Simulation summary

## Li4SrP2 [R-3m, rhombohedral]
G0W0 with the Wannier-Mott model (from r2SCAN) results
energy of the lowest direct exciton by G0W0 and the Bethe-Salpeter equation: 2.86 eV

## ZrSb2S5 [C2/m, monoclinic]
r2SCAN+rVV10 results
volume: 25.5 Å³ per atom

## HfNiSi [F-43m, cubic], under 8 GPa pressure
HSE06 results
theoretical smallest direct gap: 1.542 eV

## VTaB2 [P-6m2]
PBEsol results
density of states within about 0.2 eV of the Fermi level: 0.173 states/eV per atom
mean Fermi velocity: 4.107 10⁵ m/s
Drude plasma energy (mean over directions): 2.561 eV
Drude plasma energy (in the basal plane): 2.058 eV
Drude plasma energy (along c): 3.348 eV
resistivity times mean free path, ρλ (mean over directions): 35.25 10⁻¹⁶ Ω m²

## beta-TeO3
r²SCAN results
remark: doubtful: it includes the strain energy of another functional's geometry
energy of formation: -0.93 eV per atom
observed: formation enthalpy = -348 kJ/mol (298 K)

## B1 LiH
PBEsol results
elastic constant C44: 48.33 GPa
Poisson's ratio (Hill average): 0.069
longitudinal speed of sound in a polycrystal: 10.75 km/s
transverse speed of sound in a polycrystal: 7.314 km/s
elastic Debye temperature: 1193 K
observed: C44 = 45.9 GPa (single crystal, 298 K, 7Li isotope, adiabatic), Poisson's ratio = 0.106 (isotropic average of measured elastic constants), longitudinal speed of sound = 10.15 km/s (polycrystal, 298 K, 7Li isotope, Voigt average of single-crystal constants, ultrasound), transverse speed of sound = 6.75 km/s (polycrystal, 298 K, 7Li isotope, ultrasound), Debye temperature = 1190 K (calorimetric, 7Li isotope, low-temperature value)

## LuCoC2 [Amm2, orthorhombic]
PBEsol results
mean linear thermal expansion at 300 K in the full quasi-harmonic approximation by PBEsol: 7.5 10⁻⁶/K
share of the other modes' expansion at 300 K that stiffening modes cancel, by PBEsol: 0.0 %

## Na2GeWN4 [Pmn21]
r²SCAN results
energy of formation: -0.48 eV per atom

## Hg3Ta2O2F8 [P21/c, monoclinic]
r2SCAN+rVV10 with independent particles and HSE06's gap, where absorption reaches 1 per μm results
photon energy at which absorption reaches 1 per μm: 2.84 eV

## K4CaU3O12 [Im-3m, cubic]
r²SCAN results
bulk modulus: 106 GPa

## Li4CrO5 [C2/c, monoclinic]
r²SCAN results
net moment: 0.00 μB per atom

## Sr2Au6Cd5O2 [I4/mmm], no spin
r2SCAN+rVV10 results
energy of formation: -0.87 eV per atom